Calculated properties

Q: What does PET-OMAD-S (machine-learned potential) give for CdS (space group Cmc21)?
A: The bulk modulus B is 60 GPa.
As measured, CdS (P63mc) has a bulk modulus of 60.7 GPa.

Q: What does PET-OMAD-S (machine-learned potential) give for wurtzite ZnS (space group P63mc)?
A: The bulk modulus B is 75 GPa.
As measured, ZnS (P63mc) has a bulk modulus of 76 GPa (single crystal).

Q: What does SevenNet-l3i5 (machine-learned potential) give for CaGaO (space group P4/nmm)?
A: The bulk modulus B is 79 GPa.

Task: estimate the DFT-PBEsol result for fluorite-type LaH2.
Answer: bulk modulus B 67 GPa
Experiment gives it a bulk modulus of 66.7 GPa (at room temperature, by high-pressure x-ray diffraction).

Q: What does DFT-PBEsol give for MgZn2-type ZrOs2?
A: The bulk modulus B is 289 GPa.

Task: estimate the PET-OMat-S (machine-learned potential) result for GaInNAs (space group P3m1).
Answer: bulk modulus B 67 GPa

Q: What does DFT-PBEsol give for Ca2As (space group I4/mmm)?
A: The bulk modulus B is 41 GPa.

Q: What does PET-OMAD-S (machine-learned potential) give for SnSi7 (space group P-43m)?
A: The bulk modulus B is 80 GPa.

Task: estimate the DFT-PBEsol result for BeZnSeTe (space group R3m) ((0001) plane strained biaxially by -1%).
Answer: bulk modulus B 67 GPa

Q: What does r2SCAN+rVV10 give for Hg2Br3Cl (space group Pmc21)?
A: The bulk modulus B is 12 GPa.

Task: estimate the DFT-PBEsol result for FeB-type LaSi (space group Pnma).
Answer: bulk modulus B 74 GPa

Task: estimate the DFT-PBEsol result for Li2ICl (space group P4/mmm).
Answer: bulk modulus B 26 GPa

Q: What does DFT-PBEsol give for CuAu-ordered InGaP2 ((001) plane strained biaxially by +3%)?
A: The bulk modulus B is 66 GPa.

Task: estimate the DFT-PBEsol result for Sn5Si3 (space group P-43m).
Answer: bulk modulus B 55 GPa

Q: What does DFT-PBEsol give for Na3LiH4 (space group Pm-3m)?
A: The bulk modulus B is 27 GPa.

Q: What does DFT-PBEsol give for 2H-LiNbS2 (space group P63/mmc)?
A: The bulk modulus B is 88 GPa.